DFT results

InS3Sb (space group Cmc2_1); PBEsol+D3(BJ); volume 22.1 Å³/atom
BNi4Y (space group P6/mmm), +0.5% biaxial strain in the (0001) plane; DFT (PBEsol); volume 12.1 Å³/atom
CsSbSe2 (space group P21/c); DFT (r2SCAN); volume 36.9 Å³/atom; vs measured: volume 35.65 Å³/atom (diffraction)
In6NP4As (space group P3m1); GFN1-xTB (tight binding); volume 25.2 Å³/atom
AgAl2Ni3 (space group P4/mmm); DFT (r2SCAN); volume 12.4 Å³/atom
Al2As2GaP (space group Imm2); MACE-MPA-0 (machine-learned potential); volume 22.5 Å³/atom
aluminate sodalite Al6Cd4O12Te; DFT (r2SCAN); volume 15.7 Å³/atom
BiNi3 (space group I4/mmm); DFT (PBEsol); volume 13.4 Å³/atom
ordered In0.5Al0.5P0.25As0.75 (space group P3m1), -1.2% biaxial strain in the (10-10) plane; hybrid DFT (HSE06); volume 24.5 Å³/atom
AgBrS3 (space group P-1); r2SCAN+rVV10; volume 25.5 Å³/atom
AgCu2Al (space group I-4m2); DFT (LDA); volume 13.0 Å³/atom
B4CrNb (space group Immm); DFT (r2SCAN); volume 8.7 Å³/atom